First-principles data

At the r2SCAN level, monoclinic AlAu2In [P21/m, monoclinic] shows an incompressibility of 97 GPa. According to r2SCAN, orthorhombic Nb5Ni [Cmmm, orthorhombic] has an incompressibility of 182 GPa. According to PBEsol, MgPd5Cu2 [I4/mmm] has an incompressibility of 166 GPa. At the r2SCAN+rVV10 level, orthorhombic NiTe2Ti [Cmce, orthorhombic] shows an incompressibility of 38 GPa. At the HISS level, YTeF [Cmcm] shows an incompressibility of 49 GPa. At the PET-OMat-S (machine-learned potential) level, tetragonal As4GeHg2Si [I-4, tetragonal] shows an incompressibility of 54 GPa. According to r2SCAN, orthorhombic NS3Y4 [Cmmm, orthorhombic] has an incompressibility of 106 GPa. According to r2SCAN, orthorhombic KHCO2 [Cmcm, orthorhombic] has an incompressibility of 23 GPa. At the r2SCAN level, rhombohedral Al6PdSi4Y2 [R-3m, rhombohedral] shows an incompressibility of 90 GPa. At the r2SCAN level, half-Heusler HfNiSn shows an incompressibility of 140 GPa. At the PBEsol level, rhombohedral Al4As3GaSb2 [R3m, rhombohedral] shows an incompressibility of 63 GPa. According to r2SCAN, hexagonal Mg2Ni [P6222] has an incompressibility of 71 GPa. At the r2SCAN level, orthorhombic AuNa3O2 [Ibam, orthorhombic] shows an incompressibility of 59 GPa. At the r2SCAN level, Sc6Au2ON [Fm-3m] shows an incompressibility of 129 GPa. At the r2SCAN level, monoclinic InMg5Sc4 [C2/m, monoclinic] shows an incompressibility of 53 GPa. At the r2SCAN level, Na4Pt7Ga6 [Im-3m] shows an incompressibility of 109 GPa. According to r2SCAN, tetragonal Ge5La8S [I-4, tetragonal] has an incompressibility of 53 GPa. At the r2SCAN level, tetragonal La2Mo3O12 [P-421m, tetragonal] shows an incompressibility of 52 GPa. According to r2SCAN, monoclinic Ga2MgRu [P21/c, monoclinic] has an incompressibility of 105 GPa. According to r2SCAN, CaPd2Sn [P63/mmc] has an incompressibility of 66 GPa. At the r2SCAN+U level, monoclinic MoNbO4 [P2/c, monoclinic] shows an incompressibility of 207 GPa. According to r2SCAN, triclinic NiOSSn [P-1, triclinic] has an incompressibility of 37 GPa. According to r2SCAN+rVV10, NiAu2(CN)8·8H2O [P-1] has an incompressibility of 21 GPa. At the r2SCAN+rVV10 level, monoclinic C14H11NO [P21, monoclinic] shows an incompressibility of 12 GPa. According to r2SCAN, orthorhombic Cu4Pd3Ti4 [Immm, orthorhombic] has an incompressibility of 160 GPa. According to r2SCAN, trigonal AsGaIn3N3 [P3m1, trigonal] has an incompressibility of 108 GPa. At the PET-OMat-S (machine-learned potential) level, cubic Co2ZnZr [Fm-3m, cubic] shows an incompressibility of 151 GPa. According to r2SCAN, orthorhombic Ba2Mg3 [Fdd2, orthorhombic] has an incompressibility of 18 GPa. At the r2SCAN level, trigonal In3O2Sc9 [P-3m1, trigonal] shows an incompressibility of 88 GPa. According to SevenNet-l3i5 (machine-learned potential), tetragonal Sc2ZnZr [P4/mmm, tetragonal] has an incompressibility of 63 GPa. At the r2SCAN level, YAlO3 [Cmcm] shows an incompressibility of 125 GPa. Measurements on YAlO3 (Pnma) find a bulk modulus of 192 GPa (isothermal equation of state from diffraction to 8.8 GPa). At the r2SCAN level, rankinite (Ca3O7Si2) shows an incompressibility of 93 GPa.